{"compound": "K3VO4", "space_group": "Pnma", "method": "r2SCAN+U", "bulk modulus [GPa]": 38}
{"compound": "ordered Na1.5Li0.5PdH6", "space_group": "No. 115", "method": "r2SCAN+rVV10", "bulk modulus [GPa]": 27}
{"compound": "Sc12Ni6In", "space_group": "No. 204", "method": "r²SCAN", "bulk modulus [GPa]": 81}
{"compound": "Al5MoRh4", "space_group": "No. 123", "method": "PET-OMat-S (machine-learned potential)", "bulk modulus [GPa]": 183}
{"compound": "Sc2HfCuAu2Zn3", "space_group": "Amm2", "method": "r²SCAN", "bulk modulus [GPa]": 118}
{"compound": "Rh2PtSn", "space_group": "P4/mmm", "method": "r²SCAN", "bulk modulus [GPa]": 224}
{"compound": "A15 Nb3Au", "method": "r²SCAN", "bulk modulus [GPa]": 192}
{"compound": "Ti5IrZn2", "space_group": "No. 139", "method": "r²SCAN", "bulk modulus [GPa]": 144}
{"compound": "niningerite (magnesium sulfide)", "method": "PBE0", "bulk modulus [GPa]": 80, "experiment": "bulk modulus = 78.9 GPa"}
{"compound": "Ta3VN2", "space_group": "No. 156", "method": "PBEsol", "bulk modulus [GPa]": 276}
{"compound": "C6H6N2O4", "space_group": "No. 7", "method": "r2SCAN+rVV10", "bulk modulus [GPa]": 19}
{"compound": "ordered AuGa0.5Al0.5O2", "space_group": "No. 187", "method": "PBEsol", "bulk modulus [GPa]": 183}
{"compound": "Ca2Os2O7", "space_group": "No. 5", "method": "r²SCAN", "bulk modulus [GPa]": 167}
{"compound": "Nb5Ni", "space_group": "Cmmm", "method": "HSE06", "bulk modulus [GPa]": 187}
{"compound": "La3Ag4Au2", "space_group": "No. 12", "method": "r²SCAN", "bulk modulus [GPa]": 66}
{"compound": "NdRu2Ge2", "space_group": "I4/mmm", "method": "r²SCAN", "bulk modulus [GPa]": 136}
{"compound": "PtNiSi", "space_group": "P42/mmc", "method": "HSE06", "bulk modulus [GPa]": 205}
{"compound": "Cr2SnGeO8", "space_group": "C2/m", "method": "r2SCAN+U", "bulk modulus [GPa]": 221}
{"compound": "CsSbN2", "space_group": "No. 227", "method": "PBEsol", "bulk modulus [GPa]": 85}
{"compound": "Zr5TiIn4", "space_group": "P4/mmm", "method": "r²SCAN", "bulk modulus [GPa]": 100}
{"compound": "Fe2Co3Ga", "space_group": "No. 12", "method": "MACE-MPA-0 (machine-learned potential)", "bulk modulus [GPa]": 185}
{"compound": "Zr2Ti4TaMoGe4", "space_group": "No. 107", "method": "PET-OMAD-S (machine-learned potential)", "bulk modulus [GPa]": 146}
{"compound": "tetragonal thallium indium ditelluride", "method": "r²SCAN", "bulk modulus [GPa]": 23, "experiment": "bulk modulus = 19.4 GPa (tetragonal TlSe-type (B37), powder, high-pressure synchrotron XRD)"}
{"compound": "Sc3Ni2In3", "space_group": "No. 189", "method": "r²SCAN", "bulk modulus [GPa]": 93}
{"compound": "ReCoB", "space_group": "No. 62", "method": "r²SCAN", "bulk modulus [GPa]": 374}
{"compound": "ZrMoN2", "space_group": "No. 62", "method": "r²SCAN", "bulk modulus [GPa]": 291}
{"compound": "MnCo3", "space_group": "No. 71", "method": "r²SCAN", "bulk modulus [GPa]": 181}
{"compound": "Ba2BiCu3O6", "space_group": "No. 123", "method": "r²SCAN", "bulk modulus [GPa]": 100}
{"compound": "Ag3Te2", "space_group": "No. 113", "method": "PBEsol", "bulk modulus [GPa]": 55}
{"compound": "CaPdSn", "space_group": "No. 62", "method": "r²SCAN", "bulk modulus [GPa]": 73}
{"compound": "HfMoTi2Si4", "space_group": "No. 6", "method": "PET-OMat-S (machine-learned potential)", "bulk modulus [GPa]": 160}
{"compound": "TiGaBr6", "space_group": "No. 148", "method": "SevenNet-0 (machine-learned potential)", "bulk modulus [GPa]": 15}